crystal  symmetry  system  theory  remark  result  experiment
orthorhombic Sc2ZrCu3  No. 65  -  r²SCAN  -  Sc–Cu nearest-neighbor distance 2.80 Å; Zr–Cu nearest-neighbor distance 2.81 Å  -
tetragonal BaLa2ZnO5  No. 140  -  HSE  -  computed Eg^dir 4.94 eV  -
chalcopyrite CuAlTe2(110) on cubic CuI(110)  -  -  r2SCAN+rVV10 with HSE06 band edges  not checked against measurements  valence band discontinuity ΔEv (positive if higher in CuAlTe2) 0.44 eV; conduction band discontinuity ΔEc (positive if higher in CuAlTe2) -0.01 eV  -
monoclinic Nb2V4Ge3C3  No. 15  -  r²SCAN  -  atomic volume 12.6 Å^3/atom  -
trigonal SrRhSbO6  No. 149  -  r²SCAN  -  O 2p PDOS per atom integrated over occupied states 4.9; DOS-weighted average of E − E_VBM over occupied O 2p states -3.16 eV  -
trigonal Sr2Ge3O8  No. 147  -  r²SCAN  -  atomic volume 14.4 Å^3/atom  -
monoclinic PuSnBr5  No. 11  -  r2SCAN+rVV10  -  energy above hull (E_hull) 48 meV per atom; cohesive energy 3.50 eV/atom; density 5.65 g/cm^3; formation energy per atom including spin-orbit coupling -1.394 eV/atom  -
AgHgS  C2/m  -  r2SCAN+rVV10  -  electron effective mass m* 0.32 mₑ  -
monoclinic ordered Mg0.2Cd0.8S0.6Te0.2Se0.2  No. 6  -  r²SCAN  -  hole effective mass (harmonic mean over directions) 0.407 mₑ; enthalpy of mixing ΔH_mix from the R3m end members MgCd4S3Se2 and MgCd4S3Te2 0.949 meV per atom  -
orthorhombic LaCuGa2  No. 65  -  r²SCAN  -  real part of the dielectric function at 633 nm -0.51; imaginary part of the dielectric function at 633 nm 15  -
orthorhombic magnesium molybdate  No. 63  600 K  r²SCAN  -  frequency at which the normalised accumulated lattice thermal conductivity for 100 nm crystallites reaches 50% 98 1/cm; frequency at which the normalised accumulated lattice thermal conductivity for 100 nm crystallites reaches 90% 337 1/cm  -
orthorhombic cuprous ferrite  No. 29  -  r2SCAN+U  -  magnetic moment per atom 0.00 μB/atom  CuFeO2 (delafossite, rhombohedral, R-3m): saturation moment per atom = 1.25 μB (powder, in a saturating field, 8 K, pulsed-field magnetization)
tetragonal Sc4CuIn3  No. 123  -  r²SCAN  -  absorptive part of the interband relative permittivity at 0.5 eV 45; absorptive part of the interband relative permittivity at 0.75 eV 30; absorptive part of the interband relative permittivity at 1 eV 22; absorptive part of the interband relative permittivity at 1.25 eV 23; absorptive part of the interband relative permittivity at 1.5 eV 19; absorptive part of the interband relative permittivity at 2 eV 16  -
In2AlGaS4  C2  -  DFT-LDA  -  enthalpy of mixing ΔH_mix from the C2 end members InAlS2 and InGaS2 1.043 meV per atom  -
Pr2BC  C2/m  -  r2SCAN+rVV10  In frozen waves, with the same functional and other k-points, the mode nearest to the one at 300 cm⁻¹ lies at 313, so that frequency is doubtful  percentage change in lattice constant a for a volume change of 1% 0.59; percentage b-axis strain at 1% volumetric strain 0.27; percent expansion of the c axis for 1% volume expansion 0.30  -
triclinic NH4(C2HO4)(C2H2O4)·2H2O  No. 2  -  r2SCAN+rVV10  -  electric field gradient Vzz at N 0.37 ×10²¹ V/m²; EFG asymmetry (N) 0.68; modulus of the nitrogen nuclear quadrupole coupling e²Qq/h 0.181 MHz; frequency of the uppermost N NQR line 0.166 MHz  -
monoclinic Sr3CuPtO6  No. 15  -  r²SCAN  without LO-TO splitting  top zone-centre optical mode 621 1/cm  -
orthorhombic NiTi2O5  No. 63  (110) facet, terminated by 2 O, with O beneath  r2SCAN+U  -  site-projected magnetic moment of the outermost Ni atoms 1.65 μ_B  -
tetragonal Y2Li2In  No. 127  at the lattice parameters of Y2Cu2In  HSE  -  DOS near EF (about ±0.2 eV) 0.940 states/eV per atom  -
Tb(HSeO3)(SeO3)·2H2O  P212121  -  r2SCAN+rVV10  4f levels left out  energy above hull (E_hull) 0.0 meV per atom; density 4.14 g/cm^3  -
tetragonal cadmium silicon phosphide  No. 115  -  GGA-PBEsol  -  strong-absorption edge at α = 10 × 10⁴ cm⁻¹ 2.148 eV; power reflection coefficient at 589 nm 34.97 %; index of refraction at 589 nm 3.842; extinction coefficient at 589 nm 0.431; index of refraction at 193 nm 1.179; extinction coefficient at 193 nm 2.621  CdSiP2 (I-42d): refractive index = 3.11 (at 1064 nm, along c, quoted index for the pump beam)
trigonal Mn2Co3Ga  No. 164  -  r²SCAN  -  volume dependence of the magnetic moment, ∂ln m/∂ln V 0.85; bulk modulus 176 GPa  -
AgMn3(BO3)4  R32  -  r2SCAN+U  -  saturation magnetisation μ_0M_s 0.61 T; spin polarisation at the Fermi level 100 %  -
monoclinic Ba2CaUO6  No. 14  (010) facet, 9.1 Å slab  HSE  -  E_vac − E_VBM 5.59 eV  -